Hf3 S6 Se4 Zr2 in P3m1, no. 156, at 2 GPa
functional: r²SCAN+D3(BJ)
lattice constant a: 3.663 Å
lattice constant c: 28.95 Å
density: 6.054 g/cm³
mean distance to the nearest neighbour: 2.579 Å
shortest distance from Zr to its first shell of neighbours: 2.542 Å
longest distance from Zr to its first shell of neighbours: 2.671 Å

Cl8 Hg2 Pd1 Rb2 in C2/m, no. 12
functional: r²SCAN+rVV10 and r²SCAN
electron Frohlich coupling: 8.35
hole Frohlich coupling: 9.99
mean longitudinal polar phonon: 15 meV

Au1 Cs2 Cu1 F8 in Immm, no. 71
functional: r2SCAN
energy above hull: 26 meV/atom
cohesive energy: 3.37 eV/atom
density: 5.25 g/cm³
formation energy with spin-orbit coupling: -2.072 eV/atom

Be1 Li1 N1 in P21/c, no. 14, at 300 K
functional: r2SCAN
lattice thermal conductivity within one 100 nm grain (a): 11 W/(m K)
lattice thermal conductivity within one 100 nm grain (b): 11 W/(m K)
lattice thermal conductivity within one 100 nm grain (c): 19 W/(m K)

Fe1 La1 Sn2 in P-1, no. 2
functional: r2SCAN
elastic constant (C45): 1.3 GPa
elastic constant (C46): 1.8 GPa
elastic constant (C56): 1.3 GPa

GaAs (gallium(III) arsenide), +6.75% shear strain between [001] and [110]
functional: AM05
remark: without LO-TO splitting
highest zone-center phonon: 274 cm-1
expt.: unstrained GaAs (F-43m): highest zone-centre phonon 267.5 cm⁻¹ (zone-centre TO phonon)

Ba1 Ca1 F10 Sc2 in I4/mmm, no. 139, at 300 K
functional: r2SCAN
median free path (heat carriers): 13 nm
median speed (heat carriers): 2.6 km/s
median lifetime (heat carriers): 4.9 ps

Au1 F6 Ti1 in C2/m, no. 12
functional: r²SCAN+U+rVV10 shifted to the HSE06 gap
refractive index at long wavelengths: 1.75
electronic permittivity: 3.07
refractive index at 589 nm: 1.81
birefringence at long wavelengths: 0.122
birefringence at 589 nm: 0.174
Abbe number: 11

Au1 Cu3 Fe4 O8 in R-3m, no. 166
functional: r²SCAN+U
magnetic moment: 0.00 μB/atom

B2 Cl1 O6 Ra2 Y1 in P21/m, no. 11
functional: r2SCAN
energy above hull: 0.0 meV/atom
cohesive energy: 6.30 eV/atom
density: 5.73 g/cm³
formation energy with spin-orbit coupling: -3.146 eV/atom

VSb (vanadium monoantimonide) in Pnma, no. 62
functional: r2SCAN
volume: 20.6 Å³/atom

KLiMg2Br6 in C2/c
functional: r²SCAN+rVV10
quadrupole coupling size (Li): 0.060 MHz
highest NQR line (Li): 0.030 MHz
field gradient Vzz (Mg): 0.59 ×10²¹ V/m²
field gradient's asymmetry (Mg): 0.97
quadrupole coupling size (Mg): 2.84 MHz
highest NQR line (Mg): 0.756 MHz

ordered Mg0.5Cd0.5Te in Pmc21, no. 26, valence-band holes
functional: r²SCAN + spin-orbit coupling
highest power factor over relaxation time (300 K): 6.4 ×10¹⁰ W/(m K² s)
highest power factor over relaxation time (600 K): 17 ×10¹⁰ W/(m K² s)
highest power factor over relaxation time (900 K): 29 ×10¹⁰ W/(m K² s)

Si2N2O(110) on top of Mg2SiO4(010)
functional: r²SCAN+rVV10
work of separation: 2.85 J/m²
shortest distance across: 1.64 Å
interface dipole: 1.47 eV

Cu1 O5 Sb1 Zr1 in Cc, no. 9
functional: r²SCAN+rVV10
largest atomic moment: 0.64 μB
size of the spin polarisation at Fermi level: 0.00 %
lead of parallel spins over the best other order: -25 meV per magnetic atom

Si3N4 (trisilicon tetranitride) in P63/m, no. 176, interstitial Ge (Ge_i) diffusion, β-phase, q = +2
functional: HSE06
migration barrier (along [0 0 1]): 0.01 eV

Ba3 O6 Sn2 Sr1 in P-3m1, no. 164, negative charge carriers (e⁻)
functional: HSE06 + spin-orbit coupling
Seebeck coefficient at 300 K (doping 1e+18 per cm³): -498 μV/K
Seebeck coefficient at 300 K (doping 1e+19 per cm³): -303 μV/K
Seebeck coefficient at 300 K (doping 1e+20 per cm³): -128 μV/K
Seebeck coefficient at 300 K (doping 1e+21 per cm³): -55 μV/K

Au1 Br6 Cu1 Na2 in P1, no. 1
functional: r²SCAN+rVV10
energy above hull: 51 meV/atom
cohesive energy: 2.76 eV/atom
density: 4.77 g/cm³
formation energy with spin-orbit coupling: -0.850 eV/atom

scheelite zirconium orthogermanate, temperature: 300
functional: r2SCAN
lattice thermal conductivity in its best direction at 300 K by the Boltzmann equation in r2SCAN: 15.14 W/(m K)
mean lattice thermal conductivity with one isotope of each element at 300 K by the Boltzmann equation in r2SCAN: 13.57 W/(m K)
share of the heat-carrying phonons' scattering that is by four-phonon collisions at 300 K by the Boltzmann equation in r2SCAN: 2.0 %
free path beyond which half of the heat is carried at 300 K by the Boltzmann equation in r2SCAN: 33.6 nm
lattice thermal conductivity along a at 300 K by the Boltzmann equation in r2SCAN: 15.14 W/(m K)
lattice thermal conductivity along b at 300 K by the Boltzmann equation in r2SCAN: 15.14 W/(m K)

Pb1 Pd4 Sn1 in Pmn21, no. 31
functional: WC
remark: doubtful: it includes the strain energy of another functional's geometry
formation energy: -0.35 eV/atom

Au3 Ga4 Rh1 Sr2 in P-4m2, no. 115
functional: r2SCAN
mean Bader basin volume (Sr): 18.4 Å³
mean Bader basin volume (Rh): 22.1 Å³
mean Bader basin volume (Au): 26.9 Å³
mean Bader basin volume (Ga): 16.6 Å³

KH3PO3F in P21/c, holes
functional: HSE06 + spin-orbit coupling
remark: The holes are so heavy that they may hop rather than move in bands, which the calculation assumes
highest power factor over relaxation time (300 K): 3.1 ×10¹⁰ W/(m K² s)
highest power factor over relaxation time (600 K): 2.0 ×10¹⁰ W/(m K² s)
highest power factor over relaxation time (900 K): 1.7 ×10¹⁰ W/(m K² s)

perovskite zinc metagermanate in Pnma, no. 62
functional: GW (G0W0@r²SCAN)
calculated least direct gap: 4.45 eV
quasiparticle weight at valence top: 0.78
quasiparticle weight at conduction bottom: 0.84
calculated band gap with spin-orbit coupling: 4.45 eV
calculated least direct gap with spin-orbit coupling: 4.45 eV

ScHfVAl3 in R3m, (11-23) surface
functional: r2SCAN
surface energy: 1.82 J/m2

I1 O6 Pb1 Rh1 in P312, no. 149
functional: r2SCAN
volume: 14.2 Å³/atom

BiFe2CrO6 in R3
functional: r²SCAN+U
largest atomic moment: 3.90 μB
magnetisation: 0.31 T
lead of parallel spins over the best other order: -162 meV per magnetic atom

N5 Nb1 Sr5 in Pbcm, no. 57
functional: r2SCAN
electron density of states mass: 0.42 m_e
effective density of conduction states at 300 K: 6.9e+18 per cm³
distance to the next conduction band: 0.48 eV
hole mass: 5.5 m_e
hole density of states mass: 9.2 m_e
effective density of valence states at 300 K: 7e+20 per cm³

Sc2MgAu4Al in R-3m
functional: r2SCAN
wavelength (dip in reflectance): 480 nm
reflectance (dip in reflectance): 37 %

Sc4Zr3O12 (scandium zirconate) in P-1, no. 2
functional: r2SCAN
hole mass (at 15° from [111]): 3.4 m_e
hole mass (at 20° from [10−1]): 5.2 m_e
hole mass (at 21° from [1−10]): 6.5 m_e

Ag1 Ti2 Zn3 in P4/mmm, no. 123
functional: r2SCAN
remark: metallic, and in good metals electrons carry most of the heat
bulk over shear modulus: 2.01
longitudinal sound speed: 5.10 km/s
transverse sound speed: 2.79 km/s
mean sound speed: 3.11 km/s
Debye temperature: 372 K
minimum lattice thermal conductivity: 0.96 W/(m K)

Mn2 Se3 in R-3c, no. 167
functional: PBEsol
magnetic moment: 0.00 μB/atom

beta-divanadium nitride in P-31m, no. 162
functional: PBEsol
density of states within about 0.4 eV of the Fermi level: 0.603 states/eV per atom
highest zone-centre vibration of the computed cell: 690.2 cm⁻¹